{"compound": "indium(III) phosphide", "method": "PBEsol on HSE06 bands + SOC", "electron mobility at 300 K (mean over directions) [cm²/(V s)]": 3695, "electron mobility at 300 K (along the stress) [cm²/(V s)]": 3695, "electron mobility at 300 K (across the stress, on average) [cm²/(V s)]": 3695, "hole mobility at 300 K (mean over directions) [cm²/(V s)]": 170.4, "hole mobility at 300 K (along the stress) [cm²/(V s)]": 170.4, "hole mobility at 300 K (across the stress, on average) [cm²/(V s)]": 170.4, "observed": "electron mobility = 5400 cm²/(V s) (300 K, handbook's upper value for pure samples), hole mobility = 0.015 m²/(V s), or 150 cm²/(V s) (zincblende, 298 K)"}
{"compound": "Ba5As3H", "space_group": "P63/mcm", "method": "r2SCAN+rVV10", "calculated least direct gap [eV]": 0.89}
{"compound": "K3Ir2O7", "space_group": "I4/mmm", "method": "DFT-r2SCAN", "shear modulus [GPa]": 50, "Young's modulus [GPa]": 129}
{"compound": "potassium cyanate", "space_group": "P-3m1", "method": "DFT-r2SCAN", "density [g/cm³]": 1.71, "cohesive energy [eV/atom]": 5.09}
{"compound": "table salt", "system": "at p = 4 GPa", "method": "DFT-PBEsol", "lattice constant a [Å]": 5.384, "density [g/cm³]": 2.487, "mean distance to the nearest neighbour [Å]": 2.692, "shortest distance from Cl to its first shell of neighbours [Å]": 2.692, "longest distance from Cl to its first shell of neighbours [Å]": 2.692, "change in volume [%]": -10.85, "observed": "NaCl (Fm-3m) at ambient pressure: a = 5.63 Å (X-ray diffraction); NaCl (rock salt, Fm-3m) at ambient pressure: density = 2.164 g/cm³ (297 K)"}
{"compound": "MgB2N2", "space_group": "R-3m", "method": "DFT-r2SCAN", "calculated least direct gap [eV]": 4.81}
{"compound": "Ge2Si", "space_group": "I41/amd", "method": "DFT-HSE06", "calculated band gap [eV]": 1.05}
{"compound": "defect chalcopyrite cadmium thiogallate", "method": "r2SCANh", "calculated least direct gap [eV]": 3.36, "density [g/cm³]": 3.96, "energy above competing phases [meV/atom]": -31, "observed": "smallest direct gap = 3.25 eV (thiogallate, 300 K, forbidden transition, optical), density = 4.03 g/cm³ (defect chalcopyrite)"}
{"compound": "NaSb3F10", "space_group": "P63", "method": "rev-vdW-DF2", "formation energy [eV per atom]": -2.48}
{"compound": "LiGaSi2N4", "space_group": "I-42m", "method": "DFT-r2SCAN", "net magnetic moment [μB per atom]": 0.00}
{"compound": "CrNbO4", "space_group": "Cmmm", "method": "DFT-r2SCAN", "largest atomic moment [μB]": 2.41, "magnetisation [T]": 0.00, "lead of parallel spins over the best other order [meV per magnetic atom]": -4.7}
{"compound": "lithium hexaboride", "space_group": "Fm-3m", "method": "DFT-PBE", "formation energy [eV per atom]": 0.04}
{"compound": "Mg4Sb2O9", "space_group": "P-3c1", "method": "DFT-r2SCAN", "electronic permittivity by r2SCAN": 3.38}
{"compound": "InGa2AlP4", "space_group": "Amm2", "system": "neutral P-on-In antisite, 32-atom cell, from the pure elements", "method": "PBEsol+D3(BJ)", "remark": "doubtful: it includes the strain energy of another functional's geometry", "formation energy [eV]": 2.17}
{"compound": "strontium tantalum oxynitride", "space_group": "Pmc21", "method": "the Bethe-Salpeter equation (on r2SCAN's bands)", "binding energy of the lowest singlet exciton by the Bethe-Salpeter equation [eV]": 0.209, "separation of the lowest singlet from the first that isn't dark [meV]": 6, "height of the lowest singlet exciton above the lowest triplet [meV]": 11.0}
{"compound": "CsRb2MnO4", "space_group": "I-42m", "method": "r2SCAN+U", "density [g/cm³]": 4.08}
{"compound": "rock-salt magnesium sulphide", "space_group": "Fm-3m", "method": "PBEsol+D3(BJ)", "calculated band gap [eV]": 2.73}
{"compound": "Lu2B2N", "space_group": "R-3m", "method": "DFT-r2SCAN", "least plasma energy over polarisations [eV]": 3.37, "share of sunlight that a flat surface absorbs [%]": 61, "plasmonic quality −ε1/ε2 at 633 nm": 0.00, "reflectance at 633 nm [%]": 38, "transmittance of daylight through a film 10 nm thick [%]": 37}
{"compound": "Rb2AuSb", "space_group": "Cmcm", "method": "DFT-PBE", "volume [Å³ per atom]": 39.4}
{"compound": "ordered Mg0.5Zn0.5O", "space_group": "P3m1", "method": "DFT-PBE", "lowest optical phonon at the zone centre (negative if imaginary) [cm⁻¹]": 129.7, "mean electronic relative permittivity": 3.765, "long-wavelength refractive index (mean over directions)": 1.940}
{"compound": "hP12-tungsten diboride", "space_group": "P63/mmc", "method": "DFT-r2SCAN", "density [g/cm³]": 12.45, "energy above competing phases [meV/atom]": 34, "cohesive energy [eV/atom]": 7.12, "states at Fermi level [per eV per atom]": 0.25, "observed": "WB2 (phase not stated): density = 13 g/cm³"}
{"compound": "VW3Si8", "space_group": "Immm", "method": "SevenNet-0 (machine-learned potential)", "remark": "without LO-TO splitting", "highest zone-center phonon frequency [cm⁻¹]": 367}
{"compound": "SnSi3", "space_group": "P-4m2", "system": "-1.6% uniaxial strain along [100]", "method": "DFT-PBEsol", "bulk modulus [GPa]": 79}
{"compound": "Ca2MnSF4", "space_group": "P63/mmc", "method": "r2SCAN+U", "largest atomic moment [μB]": 4.19, "magnetisation [T]": 0.00, "lead of parallel spins over the best other order [meV per magnetic atom]": -95}